Simulation summary

C$_7$H$_5$CdN$_3$S$_2$ (space group P2$_1$/c)
functional: r2SCAN+rVV10
electron density of states mass: 16 m_e
effective density of conduction states at 300 K: 1.7e+21 per cm³
distance to the next conduction band: 0.00 eV
hole mass: 7.8 m_e
hole density of states mass: 9.5 m_e
effective density of valence states at 300 K: 7.4e+20 per cm³

Gd$_4$GaSbS$_9$ (space group Aea2)
functional: DFT-LDA
computed least direct gap: 1.60 eV
measured: band gap 2.41 eV (orthorhombic)

ZnSn(BO3)2 (space group R-3)
functional: DFT (r2SCAN)
highest phonon frequency: 1402 cm-1
highest longitudinal phonon frequency at gamma: 1402 cm-1
mean phonon frequency: 536 cm-1
Debye temperature of the mean phonon frequency: 1028 K
widest phonon gap: 283 cm-1
zero point energy: 99.6 meV/atom

GaTi$_8$N$_4$ (space group I4/m), (110) face, outermost layer Ga, subsurface Ti
functional: DFT (r2SCAN)
work function: 3.99 eV

LiTlInI$_3$ (space group P2$_1$/m)
functional: r2SCAN+rVV10
field gradient Vzz (In): -3.09 ×10²¹ V/m²
field gradient's asymmetry (In): 0.34
quadrupole coupling size (In): 57.6 MHz
highest NQR line (In): 9.51 MHz

ZrTi2SnC (space group P4/mmm)
functional: DFT (r2SCAN)
net moment: 0.00 μB/atom

Ta5Mo3 (space group P4/mmm)
functional: DFT (PBEsol)
density of states within about 0.4 eV of the Fermi level: 0.899 states/eV per atom

Nd$_4$Os$_6$O$_{19}$ (space group I23)
functional: DFT (r2SCAN)
volume: 12.4 Å³/atom
measured: volume 12.39 Å³/atom (diffraction)

KBiHf$_2$O$_6$ (space group R3)
functional: DFT (PBEsol)
elastic constant C33: 184.0 GPa
elastic constant C44: 77.56 GPa
transverse speed of sound in a polycrystal: 2.981 km/s
elastic Debye temperature: 411.2 K

stannite-type Cu$_2$ZnSnSe$_4$, point defect V$_\text{Sn}$
functional: r2SCAN with HSE06 band edges
unpaired electrons (charge +2): 0.00
unpaired electrons (charge +1): 1
unpaired electrons (charge 0): 0.00
unpaired electrons (charge -2): 0.00

AlB$_2$(0001)/CuInO$_2$(01$\bar{1}$2) interface
functional: r2SCAN+rVV10
remark: this method failed a lab check: work of separation
work of separation: 2.42 J/m²

Ra2CoReO6 (space group Fm-3m)
functional: r2SCAN+U
energy above hull: 31 meV/atom
density: 9.49 g/cm³
formation energy with spin-orbit coupling: -2.327 eV/atom

HgZn2S3 (space group R3m)
functional: DFT (r2SCAN)
density: 5.484 g/cm³
mean distance to the nearest neighbour: 2.365 Å
lattice constant a: 3.908 Å
lattice constant c: 29.36 Å
mean distance from the Hg site to its 4 nearest neighbours: 2.526 Å

CaTaRh (space group P4/nmm)
functional: DFT (r2SCAN)
mean Bader basin volume (Ca): 16.3 Å³
mean Bader basin volume (Ta): 18.4 Å³
mean Bader basin volume (Rh): 35.2 Å³

NbRh$_3$ (space group P6$_3$/mmc)
functional: DFT (r2SCAN)
states at the Fermi level: 0.60 per eV per atom

Sc$_3$SnTe$_2$ (space group Immm)
functional: PET-OMAD-S (machine-learned potential)
volume: 24.5 Å³/atom

Sr$_7$Ru$_4$O$_{19}$ (space group C2/m), (100) face, outermost layer 2 O, subsurface SrO
functional: DFT (r2SCAN)
outer atoms move out from slab middle (O): 0.00 Å

Ba$_2$BiNbO$_6$ (space group R3), neutral point defect Ba$_\text{i}$, 30-atom cell, from the pure elements
functional: hybrid DFT (HSE06)
remark: doubtful: it includes the strain energy of another functional's geometry
defect formation energy: 1.90 eV

C$_7$H$_8$N$_4$S (space group P2$_1$)
functional: DSH
computed band gap: 4.93 eV

K2AuH5 (space group I4mm)
functional: r2SCAN shifted to the HSE06 gap
refractive index at 589 nm (across c): 1.85
refractive index at 589 nm (along c): 2.09

BaTe2 (space group I4/mcm)
functional: r2SCAN+rVV10
field gradient Vzz (Ba): -0.45 ×10²¹ V/m²
field gradient's asymmetry (Ba): 0.00
quadrupole coupling size (Ba): 2.58 MHz
highest NQR line (Ba): 1.29 MHz
field gradient Vzz (Te): 77.1 ×10²¹ V/m²
field gradient's asymmetry (Te): 0.06

TiTaCu$_2$Si$_4$ (space group P4mm)
functional: DFT (r2SCAN)
interband ε2 (0.5 eV): 24
interband ε2 (0.75 eV): 25
interband ε2 (1 eV): 26
interband ε2 (1.25 eV): 27
interband ε2 (1.5 eV): 25
interband ε2 (2 eV): 29

Sr$_3$TeS$_2$ (space group Immm), point defect N$_\text{Te}$
functional: r2SCAN+rVV10 with HSE06 band edges
unpaired electrons (charge +1): 2
unpaired electrons (charge 0): 1
unpaired electrons (charge -1): 0.00

MgAl$_2$TiO$_6$ (space group R$\bar{3}$)
functional: DFT (r2SCAN)
lowest optical phonon at the zone centre (negative if imaginary): 145.9 cm⁻¹
mean lattice thermal conductivity at 300 K: 9.932 W/(m K)
lattice thermal conductivity across the c axis at 300 K: 12.47 W/(m K)
lattice thermal conductivity along the c axis at 300 K: 4.851 W/(m K)
mean lattice thermal conductivity at 300 K with a single isotope of each element: 9.981 W/(m K)

Y5GaAl2 (space group I4/mcm)
functional: DFT (r2SCAN)
electrons per atom (filled shells, Y 4d): 1.9
band centre from the Fermi level (filled shells, Y 4d): -1.40 eV
electrons per atom (filled shells, Ga 4s): 1.2
band centre from the Fermi level (filled shells, Ga 4s): -5.98 eV
electrons per atom (filled shells, Ga 4p): 2.7
band centre from the Fermi level (filled shells, Ga 4p): -1.39 eV

BaSrAg$_2$P$_2$ (space group P$\bar{3}$m1)
functional: DFT (PBEsol)
lowest optical phonon at the zone centre (negative if imaginary): 77.50 cm⁻¹

Cs$_2$AgF$_8$ (space group C2/m)
functional: DFT (r2SCAN)
magnetisation: 0.054 T

HfSiO$_4$, diffusion of interstitial Cl, zircon-type, +1 charge state
functional: CCSD(T) embedded in RPA+
remark: The lowest form's or the saddle's largest moves, in the smaller cell and then in HSE06, add up to over 0.8 Å, so HSE06's value is less sure; this method missed its lab check
migration barrier (along [0 0 1]): 0.22 eV

La$_3$Mg$_3$PtAu$_2$ (space group P$\bar{6}$2m)
functional: DFT (r2SCAN)
states at the Fermi level per eV per atom of its element (La 5d): 1.33
states at the Fermi level per eV per atom of its element (La 4f): 0.17
states at the Fermi level per eV per atom of its element (Pt 5d): 0.16
states at the Fermi level per eV per atom of its element (Au 5d): 0.060

C$_{10}$H$_6$Br$_2$N$_4$ (space group P$\bar{1}$)
functional: r2SCAN+D4
computed band gap: 1.60 eV

BaLaBiNiO$_6$ (space group P1)
functional: r2SCAN+U
shear modulus: 57.2 GPa
Young's modulus: 150 GPa
Poisson ratio: 0.31
density: 7.67 g/cm³
hydrostatic bulk modulus: 129 GPa
universal anisotropy index: 0.15

MnRh$_2$TeO$_8$ (space group P2/m)
functional: DFT (PBEsol)
computed band gap: 0.00 eV